First-principles data

[r2SCAN+rVV10] CaLaAuTe3 (calcium lanthanum gold telluride) in Cmcm, no. 63: rate of change of the band gap with pressure = -29.7 meV/GPa, calculated bandgap volume deformation potential αV = 1.25 eV, calculated derivative of the smallest direct gap with respect to ln V = 0.45 eV, bulk modulus −V(∂P/∂V) = 41.9 GPa
[r2SCAN+rVV10] Pb2PdCl6 in P21/c: rate of change of the band gap with pressure = -22.0 meV/GPa, calculated bandgap volume deformation potential αV = 0.68 eV, calculated derivative of the smallest direct gap with respect to ln V = 0.64 eV, bulk modulus −V(∂P/∂V) = 30.8 GPa
[r2SCAN] InMo4Se8 (indium molybdenum selenide) in F-43m, no. 216: rate of change of the band gap with pressure = -12.0 meV/GPa, calculated bandgap volume deformation potential αV = 0.94 eV, calculated derivative of the smallest direct gap with respect to ln V = 0.84 eV, volume dependence of the magnetic moment, ∂ln m/∂ln V = 0.62, bulk modulus −V(∂P/∂V) = 78.5 GPa
[r2SCAN] CsRbGa2As2O7 in Imm2, no. 44: rate of change of the band gap with pressure = 8.8 meV/GPa, calculated bandgap volume deformation potential αV = -0.42 eV, calculated derivative of the smallest direct gap with respect to ln V = -0.43 eV, bulk modulus −V(∂P/∂V) = 47.7 GPa
[r2SCAN+U] Mn3FeNb8O24 (manganese iron niobium oxide) in P2, no. 3: rate of change of the band gap with pressure = -34.2 meV/GPa, calculated bandgap volume deformation potential αV = 5.09 eV, calculated derivative of the smallest direct gap with respect to ln V = 5.20 eV, volume dependence of the magnetic moment, ∂ln m/∂ln V = 0.10, bulk modulus −V(∂P/∂V) = 149 GPa
[r2SCAN] MgWO4 (magnesium tungstate) in I41/amd, no. 141: rate of change of the band gap with pressure = -13.0 meV/GPa, calculated bandgap volume deformation potential αV = 1.21 eV, calculated derivative of the smallest direct gap with respect to ln V = 1.21 eV, bulk modulus −V(∂P/∂V) = 93.0 GPa; vs experiment: MgWO4 (wolframite, P2/c): pressure slope of the gap = 13 meV/GPa (single crystal, direct gap, approximate slope, up to 10 GPa, optical absorption), bulk modulus = 160 GPa (powder, high-pressure x-ray diffraction)
[r2SCAN+U] La2MgCrO6 in C2/m: rate of change of the band gap with pressure = -4.0 meV/GPa, calculated bandgap volume deformation potential αV = 0.66 eV, calculated derivative of the smallest direct gap with respect to ln V = 0.66 eV, volume dependence of the magnetic moment, ∂ln m/∂ln V = 0.32, bulk modulus −V(∂P/∂V) = 165 GPa
[r2SCAN] LiCa3RuO6 (lithium calcium ruthenium oxide) in R-3c, no. 167: rate of change of the band gap with pressure = -11.3 meV/GPa, calculated bandgap volume deformation potential αV = 1.29 eV, calculated derivative of the smallest direct gap with respect to ln V = 1.29 eV, volume dependence of the magnetic moment, ∂ln m/∂ln V = 0.15, bulk modulus −V(∂P/∂V) = 114 GPa
[r2SCAN+rVV10] BaAu2Te2S6 in P-1, no. 2: rate of change of the band gap with pressure = -461 meV/GPa, calculated bandgap volume deformation potential αV = 2.96 eV, calculated derivative of the smallest direct gap with respect to ln V = 3.65 eV, bulk modulus −V(∂P/∂V) = 6.4 GPa
[r2SCAN] Ca3Zn3Te2O12 garnet: rate of change of the band gap with pressure = 44.5 meV/GPa, calculated bandgap volume deformation potential αV = -5.36 eV, calculated derivative of the smallest direct gap with respect to ln V = -5.36 eV, bulk modulus −V(∂P/∂V) = 121 GPa
[r2SCAN+rVV10] ZnGaAlTe4 (zinc gallium aluminum telluride) in I-4, no. 82: rate of change of the band gap with pressure = -80.3 meV/GPa, calculated bandgap volume deformation potential αV = 2.99 eV, bulk modulus −V(∂P/∂V) = 37.2 GPa
[r2SCAN] Cu2ZnGeTe2S2 in C2, no. 5: rate of change of the band gap with pressure = 50.6 meV/GPa, calculated bandgap volume deformation potential αV = -3.35 eV, calculated derivative of the smallest direct gap with respect to ln V = -3.35 eV, bulk modulus −V(∂P/∂V) = 66.2 GPa
[r2SCAN+rVV10] Mg2GeBr6 in P-31m: rate of change of the band gap with pressure = -89.4 meV/GPa, calculated bandgap volume deformation potential αV = 1.63 eV, calculated derivative of the smallest direct gap with respect to ln V = 1.63 eV, bulk modulus −V(∂P/∂V) = 18.2 GPa
[r2SCAN+U] Sr2NiIrO6 (strontium nickel iridium oxide) in P1, no. 1: rate of change of the band gap with pressure = -2.7 meV/GPa, calculated bandgap volume deformation potential αV = 0.41 eV, calculated derivative of the smallest direct gap with respect to ln V = 0.43 eV, volume dependence of the magnetic moment, ∂ln m/∂ln V = 0.20, bulk modulus −V(∂P/∂V) = 151 GPa
[r2SCAN] PbS2 (lead(IV) sulfide) in I4/mcm, no. 140: rate of change of the band gap with pressure = -58.3 meV/GPa, calculated bandgap volume deformation potential αV = 3.35 eV, calculated derivative of the smallest direct gap with respect to ln V = 0.16 eV, bulk modulus −V(∂P/∂V) = 57.4 GPa
[r2SCAN+rVV10] CsGaS3 (cesium gallium sulfide) in P21/c, no. 14: rate of change of the band gap with pressure = 22.3 meV/GPa, calculated bandgap volume deformation potential αV = -0.36 eV, calculated derivative of the smallest direct gap with respect to ln V = -0.76 eV, bulk modulus −V(∂P/∂V) = 16.2 GPa
[r2SCAN+rVV10] CaLaAsS in R3m, no. 160: rate of change of the band gap with pressure = -45.8 meV/GPa, calculated bandgap volume deformation potential αV = 2.82 eV, calculated derivative of the smallest direct gap with respect to ln V = 2.49 eV, bulk modulus −V(∂P/∂V) = 61.5 GPa
[r2SCAN] Ba2HfP2N6 in R-3m, no. 166: rate of change of the band gap with pressure = -4.8 meV/GPa, calculated bandgap volume deformation potential αV = 0.49 eV, calculated derivative of the smallest direct gap with respect to ln V = 0.49 eV, bulk modulus −V(∂P/∂V) = 101 GPa
[r2SCAN+rVV10] Tl3TaSeS3 in R3m, no. 160: rate of change of the band gap with pressure = -109 meV/GPa, calculated bandgap volume deformation potential αV = 2.96 eV, calculated derivative of the smallest direct gap with respect to ln V = 2.96 eV, bulk modulus −V(∂P/∂V) = 27.1 GPa
[r2SCAN+rVV10] C30H22 in P-1, no. 2: rate of change of the band gap with pressure = -98.3 meV/GPa, calculated bandgap volume deformation potential αV = 1.00 eV, calculated derivative of the smallest direct gap with respect to ln V = 0.95 eV, bulk modulus −V(∂P/∂V) = 10.2 GPa
[r2SCAN+rVV10] Ba5Fe4S11 in Pmn21: rate of change of the band gap with pressure = -45.4 meV/GPa, calculated bandgap volume deformation potential αV = 1.84 eV, calculated derivative of the smallest direct gap with respect to ln V = 1.84 eV, volume dependence of the magnetic moment, ∂ln m/∂ln V = 0.17, bulk modulus −V(∂P/∂V) = 40.5 GPa
[r2SCAN] Ca3MgO4 (calcium magnesium oxide) in P4/mmm, no. 123: rate of change of the band gap with pressure = -5.6 meV/GPa, calculated bandgap volume deformation potential αV = 0.69 eV, calculated derivative of the smallest direct gap with respect to ln V = 0.69 eV, bulk modulus −V(∂P/∂V) = 122 GPa
[r2SCAN+rVV10] Ba3SeF3 in R-3, no. 148: rate of change of the band gap with pressure = -16.7 meV/GPa, calculated bandgap volume deformation potential αV = 0.69 eV, calculated derivative of the smallest direct gap with respect to ln V = 0.69 eV, bulk modulus −V(∂P/∂V) = 41.4 GPa
[r2SCAN+U+rVV10] Co(NH3)2Cl2 in C2/m, no. 12: rate of change of the band gap with pressure = -49.8 meV/GPa, calculated bandgap volume deformation potential αV = 1.33 eV, calculated derivative of the smallest direct gap with respect to ln V = 1.40 eV, volume dependence of the magnetic moment, ∂ln m/∂ln V = 0.02, bulk modulus −V(∂P/∂V) = 26.8 GPa